First-principles data

Formula & Space group & Theory & Computed energy gap [eV] & experimental value \\
\hline
BiZn$_{2}$VO$_{6}$ & P$\bar{1}$ & HSE & 4.04 & band gap 2.4 eV (powder, diffuse reflectance) \\
La$_{6}$SbTe$_{3}$S$_{2}$ & C2/m & r2SCAN+rVV10 & 0.00 & - \\
Pt16ZrBi & C2/m & HSE & 0.00 & - \\
NpCu$_{2}$Ge$_{2}$ & I4/mmm & EV93 & 0.00 & - \\
nickel oxide & I4/m & PBEsol+DMFT & 1.50 & NiO (Fm-3m): band gap 3.6 eV (direct) \\
InGaAlSb$_{3}$ & Imm2 & DD-r2SCANH & 0.89 & - \\
hexagonal diamond Sn & P63/mmc & HSE & 0.00 & Sn (Fd-3m): band gap 0 eV (at an unstated temperature) \\
Ni$_{2}$PtAl$_{3}$ & P3m1 & mBEEF & 0.00 & - \\